{"compound": "orthorhombic GeS", "system": "shear strain of +5.4% between the [010] and [001] directions", "method": "DFT-r2SCAN", "calculated band gap E_g [eV]": 1.14, "experimental value": "unstrained GeS (orthorhombic, Pnma): band gap 1.8 eV"}
{"compound": "K2Pt(CN)6", "space_group": "P-31m, trigonal", "method": "DFT-r2SCAN", "remark": "without LO-TO splitting", "ω_max(Γ) [cm^-1]": 2279}
{"compound": "TiO2", "space_group": "C2/m, monoclinic", "method": "vdW-DF-cx", "V/N [Å^3/atom]": 11.7, "experimental value": "TiO2 (P42/mnm): volume 10.39 Å³/atom (300 K, diffraction)"}
{"compound": "TaV3Mo8", "space_group": "Cmmm, orthorhombic", "method": "DFT-r2SCAN", "interband imaginary permittivity ε″ at 0.5 eV": 81, "interband imaginary permittivity ε″ at 0.75 eV": 51, "interband imaginary permittivity ε″ at 1 eV": 40, "interband imaginary permittivity ε″ at 1.25 eV": 39, "interband imaginary permittivity ε″ at 1.5 eV": 37, "interband imaginary permittivity ε″ at 2 eV": 28}
{"compound": "ordered Mg0.5Zn0.5Se", "space_group": "P-4m2, tetragonal", "system": "Zn monovacancy", "method": "r²SCAN+rVV10 with HSE06 band edges", "ε(-1/-2) − E_v [eV]": 1.48, "E_c − ε(-1/-2) [eV]": 1.46}
{"compound": "WAlB MAB phase", "method": "DFT-r2SCAN", "G [GPa]": 160, "modulus of elasticity in tension [GPa]": 395}
{"compound": "Y3VPt12", "space_group": "P4/mmm, tetragonal", "method": "DFT-r2SCAN", "slope of ln(magnetic moment) vs. ln(volume)": 2.85, "hydrostatic bulk modulus [GPa]": 198}
{"compound": "Ti2SiC", "space_group": "P4/mmm, tetragonal", "method": "DFT-HSE06", "lowest optical phonon frequency at Γ (imaginary shown as negative) [cm^-1]": -74.38}